When LuAlO3 [Pnma] is calculated with r2SCAN, the high-frequency dielectric constant ε_∞ is 3.82, the ionic dielectric constant is 11.8, the index of refraction is 1.96, the double refraction is 0.036, the normal-incidence reflectance below the band gap is 0.105 and the clamped-ion polarisability is 5.74 Å³ per formula unit. Measurements on it find a refractive index of 1.94 (single crystal, at 365 nm, Ce-activated).
When hexagonal BN is calculated with HSE06, the high-frequency dielectric constant ε_∞ is 3.80, the index of refraction is 1.95, the double refraction is 0.505, the normal-incidence reflectance below the band gap is 0.104 and the clamped-ion polarisability is 2.05 Å³ per formula unit. As measured, it has an electronic permittivity of 4.95 (hexagonal, in the basal plane, 298 K, pyrolytic, infrared reflectance), a refractive index of 1.952 (3-coordinated, at 589 nm, mean over crystal directions) and a size of the birefringence of 0.9 (hexagonal layered (hBN), single crystal, at 250 nm, optically negative, imaging spectroscopic ellipsometry).
We ran HSE06 on BaNiFeF7 [Cc] and found that its high-frequency dielectric constant ε_∞ is 2.50, its index of refraction is 1.58, its double refraction is 0.032, its normal-incidence reflectance below the band gap is 0.051 and its clamped-ion polarisability is 10.4 Å³ per formula unit.
We ran HSE06 on Rb2BeF4 [Pnma] and found that its high-frequency dielectric constant ε_∞ is 1.97, its index of refraction is 1.40, its double refraction is 0.004, its normal-incidence reflectance below the band gap is 0.028 and its clamped-ion polarisability is 6.64 Å³ per formula unit. In the lab, it shows a refractive index of 1.383.
We ran r2SCAN on MoO3 [P6_3] and found that its high-frequency dielectric constant ε_∞ is 5.64, its ionic dielectric constant is 9.99, its index of refraction is 2.37, its double refraction is 0.106, its normal-incidence reflectance below the band gap is 0.166 and its clamped-ion polarisability is 7.08 Å³ per formula unit. In the lab, MoO3 (Pnma) shows an electronic permittivity of 5.31 and a refractive index of 2.3.
We ran r2SCAN and HSE06 on Ba2Cu3O5 [Cmmm] and found that its high-frequency dielectric constant ε_∞ is 4.77, its ionic dielectric constant is 7.33, its index of refraction is 2.18, its double refraction is 0.522, its normal-incidence reflectance below the band gap is 0.138 and its clamped-ion polarisability is 19.9 Å³ per formula unit.
We ran HSE06 on YBiSe3 [R3m] and found that its high-frequency dielectric constant ε_∞ is 9.25, its index of refraction is 3.04, its double refraction is 0.550, its normal-incidence reflectance below the band gap is 0.255 and its clamped-ion polarisability is 25.0 Å³ per formula unit.
We ran r2SCAN on AgSc(CO3)2 [C2/c] and found that its high-frequency dielectric constant ε_∞ is 3.52, its ionic dielectric constant is 6.94, its index of refraction is 1.88, its double refraction is 0.125, its normal-incidence reflectance below the band gap is 0.093 and its clamped-ion polarisability is 12.0 Å³ per formula unit.